Calculated properties

hexagonal Zr5Ge3 in No. 193
functional: DFT-r2SCAN
thermal expansion at 300 K (a): 5.3 ppm/K
thermal expansion at 300 K (b): 5.3 ppm/K
thermal expansion at 300 K (c): 12.8 ppm/K

C49-titanium disilicide
functional: DFT-r2SCAN
thermal expansion at 300 K (a): 10.0 ppm/K
thermal expansion at 300 K (b): 11.9 ppm/K
thermal expansion at 300 K (c): 6.4 ppm/K
experiment: TiSi2 (C49, Cmcm): linear thermal expansion coefficient = 10.9 10⁻⁶/K (343 to 643 K, from film stress on Si and sapphire substrates, substrate curvature); TiSi2 (Cmcm): linear thermal expansion coefficient = 10.9 10⁻⁶/K (film, 295 to 648 K, in situ substrate curvature on heating)

orthorhombic magnesium silicon nitride in No. 33
functional: DFT-r2SCAN
thermal expansion at 300 K (a): 2.7 ppm/K
thermal expansion at 300 K (b): 6.3 ppm/K
thermal expansion at 300 K (c): 2.9 ppm/K
experiment: linear thermal expansion coefficient = 3.82 10⁻⁶/K (polycrystal, 300 K), linear thermal expansion coefficient = 4 10⁻⁶/K (along c, 300 K, neutron powder diffraction)

rhombohedral MgAl2Se4 in No. 166
functional: r2SCAN+rVV10
thermal expansion at 300 K (a): 8.6 ppm/K
thermal expansion at 300 K (b): 8.6 ppm/K
thermal expansion at 300 K (c): 8.9 ppm/K

hexagonal Mn3Sn in No. 194
functional: DFT-r2SCAN
thermal expansion at 300 K (a): 17.6 ppm/K
thermal expansion at 300 K (b): 17.6 ppm/K
thermal expansion at 300 K (c): 14.2 ppm/K